Compound, Space group, System, Method, Volume [Å³/atom], measured
fluorite-type nickel disilicide, -, at 10 GPa, GFN1-xTB (tight binding), 14, NiSi2 (Fm-3m) at ambient pressure: volume = 13.17 Å³/atom (diffraction)
Hg2BeSnS4, I-42m, -, DFT-r2SCAN, 24, -
bismuthyl fluoride (BiOF), P3₁21, -, DFT-PBE, 16, BiOF (P4/nmm): volume = 14.66 Å³/atom (diffraction)
Gd2O2ClF, Amm2, -, DFT-r2SCAN, 16, -
rock-salt zinc monoxide, Fm3̄m, at 3 GPa, rigid-ion Morse (force field), 9, "ZnO (P63mc) at ambient pressure: volume = 11.90 Å³/atom (293 K, diffraction)"
AcPuSn, I4/mmm, -, DFT-PBE, 34, -
Tl₂KCsO₂, P1̄, -, MACE-MPA-0 (machine-learned potential), 27, -
zinc-blende GaSb, F-43m, at 4 GPa, DFT (LDA), 26, -
Al₂Ga₂As₃P, Pm, -, MACE-MPA-0+D3(BJ) (machine-learned potential), 22, -
aluminium orthophosphate (AlPO₄), I4̄, at 12 GPa, DFT (LDA), 10, AlPO4 (P3121) at ambient pressure: volume = 12.86 Å³/atom (diffraction)
Zn3Ga, Pm-3m, -, DFT-PBEsol, 15, -
nickel monoaluminide (NiAl), P6̄m2, -, DFT-r2SCAN, 12, NiAl (Pm-3m): volume = 11.96 Å³/atom (diffraction)
AuYNa₂O₃, P4/mmm, -, r2SCAN+rVV10, 14, -
Cr3Si-type OsMo₃, -, -, DFT-PBEsol, 15, volume = 15.33 Å³/atom (diffraction)
indium monobromide (InBr), Cmcm, -, DFT-PBE, 34, volume = 32.67 Å³/atom (diffraction)
Na₂SrCoP₂O₈, P2₁/c, -, r2SCAN+U, 12, -
Al₃Ag, Pm3̄m, -, EAM (force field), 17, -
VLuGe, I4/mmm, -, DFT-r2SCAN, 18, -
Y₄P₃S, Pm3̄m, -, DFT-PBEsol, 22, -
sodium cobalt diphosphate (Na₂CoP₂O₇), C2/c, -, DFT-r2SCAN, 11, -
rock-salt burnt lime, -, -, DFT (LDA), 13, "volume = 13.94 Å³/atom (298 K, diffraction)"
Cd₃ZnLi₄As₄, P4̄3m, -, PET-OMAD-S (machine-learned potential), 19, -
rock-salt scandium monosulphide, Fm3̄m, at 7.5 GPa, DFT-PBE, 17, ScS (Fm-3m) at ambient pressure: volume = 17.23 Å³/atom (diffraction)
Re₃Ag₅O₁₂, P4̄, non-spin-polarized, DFT-r2SCAN, 18, -